Calculated properties

Calculations on Mn5FeP6O24 in P1 with r²SCAN+U yield a N_v at room temperature of 2.3e+20 cm⁻³, a ΔE to next VB (same spin) of 0.19 eV and a splitting between the highest spin-up and highest spin-down valence states of 0.27 eV.
Calculations on Ag2Au9Sn in P4/mmm with r²SCAN yield a minimum Ag–Au interatomic distance of 2.90 angstrom, a shortest Au–Au distance of 2.90 angstrom and a minimum Au–Sn interatomic distance of 2.95 angstrom.
Calculations on Cu2NiMg3 in Cmmm with r²SCAN yield a plasma energy ħω_p of 6.94 eV, a root-mean-square Fermi velocity of 8.39 ×10⁵ m/s, an electrical resistivity times electron MFP of 8.93 ×10⁻¹⁶ Ω m², a lowest free-carrier plasma energy of 6.49 eV, a highest plasma frequency ω_p in any direction of 7.21 eV and a ρλ product along the best axis of 8.52 ×10⁻¹⁶ Ω m².
Calculations on AgCuZnSnSe4 in I-4 with HSE yield a calculated smallest direct gap of 0.88 eV, a mass per unit volume of 5.58 g/cm^3 and an energy relative to competing phases of 11 meV per atom. As measured, AgCuZnSnSe4 (alloy, I-4) has a band gap of 1.12 eV (film).
With HSE06 with spin–orbit coupling, we obtain for hole carriers in Sr2MgB2O6 in R-3m a peak τ-scaled power factor σS²/τ at room temperature of 6.4 ×10¹⁰ W/(m K² s), a peak τ-scaled power factor σS²/τ at 600 K of 17 ×10¹⁰ W/(m K² s) and a peak τ-scaled power factor σS²/τ at 900 K of 29 ×10¹⁰ W/(m K² s).
Calculations on TiK3Br6 in P2_1/c with HSE yield a calculated smallest direct gap of 2.77 eV.
With r²SCAN with spin–orbit coupling, we obtain for hole carriers in potassium nitrate phase IV in Pnma (remark: The holes are so heavy that they may hop rather than move in bands, which the calculation assumes) a Seebeck coefficient α for a doping density of 1e+18/cm³ at 600 K of 853 μV/K, a Seebeck coefficient α for a doping density of 1e+19/cm³ at 600 K of 655 μV/K, a Seebeck coefficient α for a doping density of 1e+20/cm³ at 600 K of 456 μV/K and a Seebeck coefficient α for a doping density of 1e+21/cm³ at 600 K of 257 μV/K.
With a dielectric-dependent hybrid with spin–orbit coupling, we obtain for the interface of PbTiO3 with KNb0.5Sb0.5O3, strained to SrTiO3 (001) (remark: this method failed a lab check: barrier for electrons) a ΔE_c (KNb0.5Sb0.5O3 relative to PbTiO3) of 0.945 eV.
Calculations on electrons in Sr2Al2SiO7 in P21 with r²SCAN with spin–orbit coupling yield a Seebeck coefficient α for a doping density of 1e+18/cm³ at 900 K of -533 μV/K, a Seebeck coefficient α for a doping density of 1e+19/cm³ at 900 K of -336 μV/K and a Seebeck coefficient α for a doping density of 1e+20/cm³ at 900 K of -155 μV/K.
With r²SCAN, we obtain for In5RhPr in P4/mmm a rigidity modulus of 42.7 GPa, a Young's modulus (Y) of 108 GPa, a Poisson ratio of 0.26, a mass per unit volume of 8.19 g/cm^3, a bulk modulus of elasticity of 75.4 GPa and a universal anisotropy index A^U of 0.05.
With r²SCAN+rVV10, we obtain for SnAg2Te2S in Cmc2_1 (remark: without LO-TO splitting) a maximum zone-center phonon frequency (no LO-TO splitting) of 286 cm⁻¹.
With HSE, we obtain for Cl at the O position adjacent to Y at the Al position in α-alumina a pairing energy (positive means attraction) for Fermi energy at the valence band edge of 0.33 eV, a pairing energy (positive means attraction) for Fermi energy at mid-gap of 0.46 eV and a pairing energy (positive means attraction) for neutral pair from neutral constituents of 0.58 eV.
With r²SCAN+U+rVV10, we obtain for VInCl4 in C2/c an average electron effective mass of 2.90 m_e.
With r²SCAN+rVV10 with HSE06 band edges, we obtain for P3121 GaPO4(0001) on R-3 CaSnO3(0001) a ΔE_v (GaPO4 relative to CaSnO3) of -0.41 eV and a ΔE_c (GaPO4 relative to CaSnO3) of 1.50 eV.
With HSE06 with spin–orbit coupling, we obtain for electrons as charge carriers in ordered Ba0.5Sr0.5Te in R-3m a Seebeck coefficient α for a doping density of 1e+18/cm³ at 600 K of -572 μV/K, a Seebeck coefficient α for a doping density of 1e+19/cm³ at 600 K of -375 μV/K, a Seebeck coefficient α for a doping density of 1e+20/cm³ at 600 K of -187 μV/K and a Seebeck coefficient α for a doping density of 1e+21/cm³ at 600 K of -58 μV/K.
With WC, we obtain for GaInPSb in P3m1 a lowest Γ-point phonon frequency excluding acoustic modes (imaginary reported as negative) of 42.56 cm⁻¹.